crystal	symmetry	system	functional	result	experimental value
calcium pyrovanadate	C2/m	-	hybrid DFT (HSE06)	theoretical band gap 4.78 eV	Ca2V2O7 (P-1): band gap 2.67 eV (powder, UV-visible absorption edge)
LaPtO3	Pbcm	evaluated at temperature T = 300 K	DFT (r2SCAN)	lattice thermal conductivity (a) 3.6 W/(m K); lattice thermal conductivity (b) 3.9 W/(m K); lattice thermal conductivity (c) 6.8 W/(m K)	-
Mn13Fe3	Amm2	-	DFT (r2SCAN)	volume 13.5 Å³/atom	-
Sc3AuN	Imma	-	DFT (r2SCAN)	permittivity at 633 nm (ε1) 5.4; permittivity at 633 nm (ε2) 11	-
1T-TiTe2	P-3m1	+1.5% uniaxial strain along [1-100], other dimensions held	rVV10	lowest optical phonon at the zone centre (negative if imaginary) 94.16 cm⁻¹	-
Sr2Pt3Zn6	P-62m	-	DFT (r2SCAN)	permittivity at 633 nm (ε1) -11; permittivity at 633 nm (ε2) 14	-
Rb3Pb2CuCl9	P-3m1	-	r2SCAN+rVV10	theoretical band gap with spin-orbit coupling 0.00 eV	-
alpha-mercuric sulfide	-	-	r2SCAN+rVV10	energy of formation -0.24 eV/atom	formation enthalpy -56.9 kJ/mol (α, red)
YNb3S6	P63/mcm	(10-11) surface, ending in half a plane of Nb over S, S, Nb, S and Y, from the bulk band edges	DFT (r2SCAN)	surface electron affinity 3.72 eV	-
Cs2Au3	Immm	-	r2SCAN+rVV10	energy of formation -0.27 eV/atom	-
β-zirconium oxyphosphate	-	(100) surface plane, terminated by 2 O, with Zr2O5P2 beneath, from the bulk band edges	hybrid DFT (HSE06)	surface electron affinity 2.96 eV	-
wurtzite copper iodide	-	-	r2SCAN+rVV10	elastic constant (C11) 68.3 GPa; elastic constant (C12) 38.9 GPa; elastic constant (C13) 31.4 GPa; elastic constant (C33) 85.4 GPa; elastic constant (C44) 12.7 GPa	-
aluminum oxide	C2/m	He diffusing interstitially, θ-phase, q=0	hybrid DFT (HSE06)	migration barrier (along [0 1 0]) 0.81 eV	-
Sr4As2Te	Fd-3m	-	r2SCAN+rVV10	elastic constant (C11) 33.8 GPa; elastic constant (C12) 29.0 GPa; elastic constant (C44) 11.2 GPa	-
Mo3Rh2Co	P-6m2	-	hybrid DFT (HSE06)	density of states within about 0.2 eV of the Fermi level 0.747 states/eV per atom; spin polarisation near the Fermi level -4.81 %; largest spin moment on one atom 2.131 μB	-
C16H14F3NO3	P-1	-	r2SCAN+rVV10	energy above hull 324 meV/atom; cohesive energy 4.96 eV/atom; density 1.59 g/cm³	-